{"formula": "wurtzite InAs", "sg": "P63mc", "case": "Al substituting for In, 25% Al", "xc": "DFT-HSE06", "a-axis length [Å]": 4.234, "unit-cell parameter c [Å]": 6.964, "average distance from the dopant site to its 4 nearest neighbors [Å]": 2.529, "lattice volume change on a per-atom basis [%]": -5.124}
{"formula": "rhombohedral magnesium manganese indium selenide MgMnIn₄Se₈", "sg": "R3m, #160", "case": "I_Se defect (next to 4 In), 1 in 16", "xc": "DFT (LDA)", "remark": "not the ground state", "electronic density of states near the Fermi level (within about 0.4 eV) [states/eV per atom]": 0.142, "spin polarization ratio near the Fermi energy [%]": -3.72, "total spin moment m_s of the cell [μ_B]": 9.499, "highest spin moment of any atom [μ_B]": 4.575}
{"formula": "monoclinic CaCO₃", "sg": "P2₁, #4", "xc": "DFT-r2SCAN", "average volume per atom [Å3/atom]": 11.9, "observed": "CaCO3 (R-3c): volume = 12.27 Å³/atom (diffraction)"}
{"formula": "tetragonal calcium aluminum tantalum oxide Ca₂AlTaO₆", "sg": "I4/m, #87", "xc": "DFT-r2SCAN", "hull distance [meV atom⁻¹]": 15, "E_coh [eV/atom]": 6.63, "ρ_calc [g/cm^3]": 5.75, "formation enthalpy with spin-orbit coupling [eV/atom]": -3.349}
{"formula": "orthorhombic Ti-Mo-Ni compound Ti₆Mo₅Ni", "sg": "Cmmm, #65", "xc": "DFT-r2SCAN", "Im ε_inter at ħω = 0.5 eV": 163, "Im ε_inter at ħω = 0.75 eV": 80, "Im ε_inter at ħω = 1 eV": 55, "Im ε_inter at ħω = 1.25 eV": 38, "Im ε_inter at ħω = 1.5 eV": 25, "Im ε_inter at ħω = 2 eV": 17}
{"formula": "Sc5NbRu6", "sg": "Immm", "xc": "G0W0 from r²SCAN", "excited-electron lifetime at 2 eV from one-shot GW [fs]": 13.8, "electron inelastic mean free path λ at 2 eV in the G0W0 approximation [nm]": 3.3, "electron inelastic mean free path λ at 5 eV in the G0W0 approximation [nm]": 0.9, "hot-hole lifetime at 2 eV (G0W0) [fs]": 4.8, "G0W0 hole inelastic mean free path at 2 eV [nm]": 0.9}
{"formula": "AgTiO2", "sg": "Cmc21", "xc": "r²SCAN+U", "E_f [eV/atom]": -2.43}
{"formula": "hexagonal CaNiAsH₂", "sg": "P6₃/mmc, #194", "xc": "DFT-r2SCAN", "calculated bandgap energy [eV]": 0.00}
{"formula": "tetragonal lithium barium copper oxide LiBa₂CuO₄", "sg": "P4/mmm, #123", "xc": "PBEsol+DMFT", "maximum long-time d-shell magnetic moment in the paramagnetic phase [μ_B]": 0.000, "maximum equal-time d-shell moment [μ_B]": 0.795}
{"formula": "Cs2HgPbSe4", "sg": "I-4", "xc": "DFT (LDA)", "lowest zone-center optical phonon frequency (negative if imaginary) [1/cm]": 17.21}
{"formula": "monoclinic C₅H₁₄AsNO₄", "sg": "P2₁, #4", "xc": "r²SCAN+rVV10", "average volume per atom [Å3/atom]": 8.3, "observed": "volume = 9.00 Å³/atom (293 K, diffraction)"}
{"formula": "monoclinic barium calcium aluminum arsenide Ba₂CaAl₂As₄", "sg": "C2/m, #12", "case": "Li_Ca defect, in the growth that favours it most", "xc": "r²SCAN+rVV10 with HSE06 band edges", "formation energy at the VBM for charge state +1 [eV]": 1.60, "formation energy at the VBM for charge state 0 [eV]": 1.40, "formation energy at the VBM for charge state -1 [eV]": 1.44}
{"formula": "Y2Ti3O9", "sg": "Pnma", "xc": "DFT-r2SCAN", "compression modulus [GPa]": 184}
{"formula": "hexagonal La₂O₂S", "case": "at 600 K", "xc": "DFT-r2SCAN", "κ_lat (a axis) [W m⁻¹ K⁻¹]": 5.5, "κ_L along b [W m⁻¹ K⁻¹]": 5.5, "κ_lat (c axis) [W m⁻¹ K⁻¹]": 4.1}
{"formula": "Hg3Se2S", "sg": "Cm", "xc": "N12", "calculated bandgap energy [eV]": 0.00}
{"formula": "tetragonal Mn-Au compound MnAu₂", "sg": "I4/mmm, #139", "case": "(101) face, top layer Au, then Mn", "xc": "DFT-r2SCAN", "specific surface energy [J/m2]": 1.45}
{"formula": "monoclinic zirconium tantalum tin sulfide ZrTaSnS₆", "sg": "Cm, #8", "xc": "rVV10", "average volume per atom [Å3/atom]": 22.6}
{"formula": "orthorhombic strontium rhodium silicide SrRh₂Si₂", "sg": "Fddd, #70", "xc": "DFT-r2SCAN", "mean Sr Bader volume [Å3]": 18.4, "mean Rh Bader volume [Å3]": 22.7, "mean Si Bader volume [Å3]": 16.1}
{"formula": "rhombohedral Sr-Y-Pt compound Sr₂YPt₉", "sg": "R3̄m, #166", "xc": "DFT-r2SCAN", "average volume per atom [Å3/atom]": 18.9}
{"formula": "tetragonal Mg-Ag-Ga compound Mg₅AgGa₄", "sg": "P4/mmm, #123", "xc": "DFT-r2SCAN", "D(E_F) [per eV per atom]": 0.31}
{"formula": "orthorhombic rubidium silver copper fluoride Rb₂AgCuF₈", "sg": "Immm, #71", "xc": "DFT-r2SCAN", "hull distance [meV atom⁻¹]": 33, "E_coh [eV/atom]": 3.30, "ρ_calc [g/cm^3]": 4.33}
{"formula": "PtZnGa", "sg": "P-62m", "xc": "DFT-PBEsol", "E_f [eV/atom]": -0.48}
{"formula": "AmBr2", "sg": "Pnma", "xc": "r²SCAN+rVV10", "spin splitting between the valence band edges [eV]": 3.60, "opposite-spin CBM relative to the overall CBM [eV]": 0.51}
{"formula": "triclinic CdAl₂SeTe₃", "sg": "P1, #1", "xc": "DFT-PBEsol", "average electron effective mass [m0]": 0.18}